LDA run on GaBP2 (P-4m2) finished: lowest optical phonon at the zone centre (negative if imaginary) = 163.1 cm⁻¹
PBEsol run on ZrNbCN (P3m1) finished: lowest optical phonon at the zone centre (negative if imaginary) = 189.6 cm⁻¹, resistivity from phonons at 300 K (in the basal plane) = 27.90 μΩ cm, resistivity from phonons at 300 K (along c) = 13.40 μΩ cm, electron-phonon coupling constant λ = 0.277, electrons' mean free path at 300 K = 12.28 nm
PET-OMAD-S (machine-learned potential) run on NbW3 (Pm-3m) finished: lowest optical phonon at the zone centre (negative if imaginary) = 80.67 cm⁻¹
r²SCAN run on Ta2Mo3 (R-3m) finished: lowest optical phonon at the zone centre (negative if imaginary) = 153.8 cm⁻¹
r²SCAN run on YScInN3 (I4mm), +2% biaxial strain in the (100) plane, other dimensions held finished: lowest optical phonon at the zone centre (negative if imaginary) = 80.03 cm⁻¹
MACE-MPA-0 (machine-learned potential) run on TiVB2 (P4/mmm), on the lattice of TiVC2 finished: lowest optical phonon at the zone centre (negative if imaginary) = 201.7 cm⁻¹
PBEsol run on AuCu3-type YIn3 (Pm-3m), +1% biaxial strain in the (001) plane, other dimensions held finished: lowest optical phonon at the zone centre (negative if imaginary) = 89.35 cm⁻¹, resistivity from phonons at 300 K (in the basal plane) = 13.81 μΩ cm, resistivity from phonons at 300 K (along c) = 12.93 μΩ cm, electron-phonon coupling constant λ = 0.483, electrons' mean free path at 300 K = 9.207 nm; vs experimental value: unstrained YIn3 (Pm-3m): resistivity = 8 μΩ cm (single crystal, 295 K, four-wire resistance)
PBEsol run on TaNbC (P3m1) finished: lowest optical phonon at the zone centre (negative if imaginary) = 149.9 cm⁻¹, resistivity from phonons at 300 K (in the basal plane) = 22.55 μΩ cm, resistivity from phonons at 300 K (along c) = 18.68 μΩ cm, electron-phonon coupling constant λ = 0.175, electrons' mean free path at 300 K = 14.81 nm
PBEsol run on Pd2AuAgSn (P3m1) finished: lowest optical phonon at the zone centre (negative if imaginary) = 76.33 cm⁻¹
MACE-MPA-0+D3(BJ) (machine-learned potential) run on CsReS4 (I41/amd) finished: lowest optical phonon at the zone centre (negative if imaginary) = -36.63 cm⁻¹
PET-OMat-S (machine-learned potential) run on PtSnO2 (R-3m) finished: lowest optical phonon at the zone centre (negative if imaginary) = 85.51 cm⁻¹
PBEsol run on LiPdGa2 (Fm-3m), on the lattice of LiPdAl2 finished: lowest optical phonon at the zone centre (negative if imaginary) = 155.2 cm⁻¹
PBEsol run on zinc blende aluminum monophosphide (F-43m), +1.6% biaxial strain in the (110) plane finished: lowest optical phonon at the zone centre (negative if imaginary) = 418.1 cm⁻¹, mean lattice thermal conductivity at 300 K = 80.49 W/(m K), mean lattice thermal conductivity at 300 K with a single isotope of each element = 80.49 W/(m K); vs experimental value: unstrained AlP (zincblende, F-43m): thermal conductivity = 0.9 W/(cm K), or 90 W/(m K)
PW91 run on YGaN2 (P-4m2) finished: lowest optical phonon at the zone centre (negative if imaginary) = 159.4 cm⁻¹
PBEsol run on PbSn2 (Fm-3m) finished: lowest optical phonon at the zone centre (negative if imaginary) = 70.99 cm⁻¹
PBEsol run on InAl3P2As2 (P-4m2) finished: lowest optical phonon at the zone centre (negative if imaginary) = 55.42 cm⁻¹, mean lattice thermal conductivity at 300 K = 16.30 W/(m K), lattice thermal conductivity across the c axis at 300 K = 19.71 W/(m K), lattice thermal conductivity along the c axis at 300 K = 9.492 W/(m K), mean lattice thermal conductivity at 300 K with a single isotope of each element = 16.32 W/(m K)
PBEsol run on Zr2RuB (P63/mmc) finished: lowest optical phonon at the zone centre (negative if imaginary) = 69.01 cm⁻¹, resistivity from phonons at 300 K (in the basal plane) = 62.25 μΩ cm, resistivity from phonons at 300 K (along c) = 62.90 μΩ cm, electron-phonon coupling constant λ = 1.201, electrons' mean free path at 300 K = 1.809 nm
PBEsol run on calcium magnesium nitride (CaMg2N2) (P-3m1) finished: lowest optical phonon at the zone centre (negative if imaginary) = 185.1 cm⁻¹
LDA run on RbYTe2 (R-3m) finished: lowest optical phonon at the zone centre (negative if imaginary) = 72.10 cm⁻¹, mean electronic relative permittivity = 7.124, long-wavelength refractive index (mean over directions) = 2.669, birefringence (extraordinary less ordinary index) = -0.453
PBEsol run on LiPN2 (I-42d), at 15 GPa finished: lowest optical phonon at the zone centre (negative if imaginary) = 366.3 cm⁻¹, mean lattice thermal conductivity at 300 K = 70.96 W/(m K), lattice thermal conductivity across the c axis at 300 K = 66.15 W/(m K), lattice thermal conductivity along the c axis at 300 K = 80.56 W/(m K), mean lattice thermal conductivity at 300 K with a single isotope of each element = 74.14 W/(m K)
PBEsol run on delafossite CuInO2 (R-3m) finished: lowest optical phonon at the zone centre (negative if imaginary) = 123.5 cm⁻¹, mean lattice thermal conductivity at 300 K = 26.51 W/(m K), lattice thermal conductivity across the c axis at 300 K = 23.58 W/(m K), lattice thermal conductivity along the c axis at 300 K = 32.36 W/(m K), mean lattice thermal conductivity at 300 K with a single isotope of each element = 27.03 W/(m K)
PBEsol run on PtCu3 (Pm-3m), +0.75% biaxial strain in the (111) plane finished: lowest optical phonon at the zone centre (negative if imaginary) = 138.1 cm⁻¹
PBEsol run on rock salt barium monoselenide (Fm-3m), -3% uniaxial strain along [111] finished: lowest optical phonon at the zone centre (negative if imaginary) = 107.2 cm⁻¹, mean lattice thermal conductivity at 300 K = 8.581 W/(m K), lattice thermal conductivity across the c axis at 300 K = 8.553 W/(m K), lattice thermal conductivity along the c axis at 300 K = 8.638 W/(m K), mean lattice thermal conductivity at 300 K with a single isotope of each element = 8.798 W/(m K)
PET-OMat-S (machine-learned potential) run on NbVC2 (P-6m2) finished: lowest optical phonon at the zone centre (negative if imaginary) = 247.6 cm⁻¹
PET-OMat-S (machine-learned potential) run on titanium (Ti) (P6/mmm), at 8 GPa finished: lowest optical phonon at the zone centre (negative if imaginary) = 125.2 cm⁻¹
MACE-MPA-0 (machine-learned potential) run on Pt2CuAl (P4/mmm) finished: lowest optical phonon at the zone centre (negative if imaginary) = 99.94 cm⁻¹
SevenNet-l3i5 (machine-learned potential) run on AgInCuSn (Pmn21) finished: lowest optical phonon at the zone centre (negative if imaginary) = 42.70 cm⁻¹
PET-OMat-S (machine-learned potential) run on antiperovskite Ti3InC finished: lowest optical phonon at the zone centre (negative if imaginary) = 166.5 cm⁻¹
r²SCAN run on L12 PdCu3 (Pm-3m) finished: lowest optical phonon at the zone centre (negative if imaginary) = 147.5 cm⁻¹
PET-OMAD-S+D3(BJ) (machine-learned potential) run on Ga2AlNAs2 (I-4m2) finished: lowest optical phonon at the zone centre (negative if imaginary) = 71.10 cm⁻¹
PET-OMat-S (machine-learned potential) run on Sn3AlN (Pm-3m) finished: lowest optical phonon at the zone centre (negative if imaginary) = -198.1 cm⁻¹
r²SCAN run on TiWAl2 (P4/mmm), on the lattice of TiCuAl2 finished: lowest optical phonon at the zone centre (negative if imaginary) = 166.4 cm⁻¹